{"compound": "AlCu2Ni5", "space_group": "Pbam", "method": "r²SCAN", "resistivity times mean free path along worst axis [×10⁻¹⁶ Ω m²]": 12.4, "spin polarisation of current [%]": 36}
{"compound": "lithium tetrachlorogallate (LiGaCl4)", "space_group": "I-4", "system": "at 0.5 GPa", "method": "DD-RSH-CAM", "calculated smallest direct gap [eV]": 8.683}
{"compound": "ZnFeO4B", "space_group": "Pmc2_1", "method": "r²SCAN+U", "energy above hull [meV/atom]": 43, "density [g/cm³]": 4.79}
{"compound": "Ga4V2Hf", "space_group": "I4/mmm", "method": "r²SCAN", "magnetic moment [μB/atom]": 0.0}
{"compound": "HgCdO2", "space_group": "P6_3/mmc", "method": "PBEsol+U", "lowest optical phonon at the zone centre (negative if imaginary) [cm⁻¹]": 10.53}
{"compound": "C3H10Br3HgN", "space_group": "P2_1/c", "method": "r²SCAN+rVV10", "mean Bader charge (N) [e]": -1.08, "mean Bader charge (H) [e]": 0.12, "mean Bader charge (Hg) [e]": 0.69, "mean Bader charge (C) [e]": 0.24, "mean Bader charge (Br) [e]": -0.50}
{"compound": "In4Cd4Pd4IrLi3(110) surface", "space_group": "Fm-3m", "method": "RPBE", "remark": "relaxed again to a volume 8% larger than its try's", "adsorption energy of C by RPBE [eV]": 2.77}
{"compound": "Zr3PdPt2Ga2Al", "space_group": "Amm2", "method": "r²SCAN", "states at the Fermi level [per eV per atom]": 0.23}
{"compound": "UCr2Tl3Se6", "space_group": "C2/m", "method": "HSE06", "calculated gap of one spin [eV]": 1.23}
{"compound": "Zn2Cd2Se3Te", "space_group": "R3m", "system": "substitutional Cu impurity at the Cd site (site 1 of 2), 1 in 8", "method": "GGA-PBEsol", "substitution energy [eV]": 1.3}
{"compound": "C2H12N6O6S2Zn", "space_group": "Fdd2", "method": "r²SCAN+rVV10 shifted to the HSE06 gap", "onset of direct absorption at 1 per μm [eV]": 6.43, "calculated onset above band gap [eV]": 0.11, "onset of direct absorption at 10 per μm [eV]": 6.56, "direct absorption at 589 nm [per μm]": 0.00, "efficiency of an ideal solar cell 0.5 μm thick by direct absorption [%]": 0.0}
{"compound": "chromatite (calcium chromate(VI))", "method": "GW (G0W0@r²SCAN)", "calculated band gap [eV]": 4.9}
{"compound": "SnInAg2Se4", "space_group": "Pmn2_1", "system": "119Sn Mössbauer spectroscopy", "method": "r²SCAN+rVV10", "isomer shift against CaSnO3 or SnO2 (Sn) [mm/s]": 2.60, "quadrupole splitting (Sn) [mm/s]": -0.18, "field gradient Vzz (Sn) [×10²¹ V/m²]": 2.20, "field gradient's asymmetry (Sn)": 0.04}
{"compound": "Mo2Pd9Zn", "space_group": "P4/mmm", "method": "r²SCAN", "nearest neighbours (Mo–Pd) [Å]": 2.68, "nearest neighbours (Pd–Pd) [Å]": 2.75, "nearest neighbours (Pd–Zn) [Å]": 2.75}
{"compound": "CdSi(As1−xPx)2 (x = 0.107)", "space_group": "I-42d", "system": "random solid solution", "method": "HSE06", "calculated band gap with spin-orbit coupling [eV]": 1.54}
{"compound": "Al4Si2SeS", "space_group": "I-4", "method": "HSE12", "electron effective mass [m_e]": 0.38}
{"compound": "P2S7(110) surface", "space_group": "P2_1/c", "system": "top layer S (out of PS), then S, S, P (out of PS) and S", "method": "r²SCAN+rVV10", "surface energy [J/m2]": 0.1}
{"compound": "Pt2MnZr", "space_group": "I4/mmm", "method": "r²SCAN", "sizes of spin moments (with spin-orbit coupling, Mn) [μB]": 4.09}
{"compound": "HfMnSr2Se5", "space_group": "Cmc2_1", "system": "at 300 K", "method": "r²SCAN+rVV10", "median free path (heat carriers) [nm]": 14, "median speed (heat carriers) [km/s]": 1.6, "median lifetime (heat carriers) [ps]": 8.1}
{"compound": "SnInAgTe3Se", "space_group": "P1", "method": "r²SCAN", "remark": "without LO-TO splitting", "highest zone-center phonon [cm-1]": 211}
{"compound": "Na5CuO5C", "space_group": "Pmm2", "method": "r²SCAN", "electron effective mass [m_e]": 0.76}
{"compound": "SnHf4Si", "space_group": "P4/mcc", "method": "r²SCAN", "mean Bader basin volume (Hf) [Å³]": 18.7, "mean Bader basin volume (Sn) [Å³]": 25.5, "mean Bader basin volume (Si) [Å³]": 21.6}
{"compound": "ScTi2Fe9", "space_group": "R-3m", "method": "r²SCAN", "formation energy [eV/atom]": -0.1}
{"compound": "CeKRb2F6", "space_group": "P2_1/c", "method": "HSE06", "sizes of the largest moments within atomic spheres (Ce) [μB]": 0.93}
{"compound": "Ni2SmGe2", "space_group": "I4/mmm", "method": "CHGNet 0.3.0 (machine-learned potential)", "volume [Å³/atom]": 17}
{"compound": "Y2Ge2O7", "space_group": "C2/m", "method": "GGA-PBEsol", "volume [Å³/atom]": 14, "measured": "Y2Ge2O7 (P41212): volume = 13.02 Å³/atom (diffraction)"}
{"compound": "ε-indium(II) selenide", "system": "+0.5% uniaxial strain along [11-20]", "method": "r²SCAN+rVV10", "energy relative to the unstrained cell [meV/atom]": 0.137, "uniaxial stress, positive in tension [GPa]": 0.299}
{"compound": "FrFeS2", "space_group": "C2/c", "method": "r²SCAN+rVV10", "volume [Å³/atom]": 30}
{"compound": "MnCa2SbO6", "space_group": "P-1", "method": "r²SCAN+U", "electron mass (at 5° from b) [m_e]": 1.7, "electron mass (at 19° from [10−1]) [m_e]": 1.9, "electron mass (at 8° from [101]) [m_e]": 2.3}
{"compound": "VSrF7", "space_group": "P2_1/m", "method": "r²SCAN", "electron mass (along c) [m_e]": 19, "electron mass (along b) [m_e]": 42}
{"compound": "β-moly disilicide", "space_group": "P6_222", "method": "r²SCAN with HSE06 band edges", "p type limit above valence band [eV]": -1.76, "n type limit below conduction band [eV]": 0.26}
{"compound": "NaAlAsO4F", "space_group": "C2/c", "method": "r²SCAN", "elastic constant (C11) [GPa]": 161, "elastic constant (C12) [GPa]": 63.2, "elastic constant (C13) [GPa]": 57.1, "elastic constant (C22) [GPa]": 259, "elastic constant (C23) [GPa]": 61.6, "elastic constant (C33) [GPa]": 195}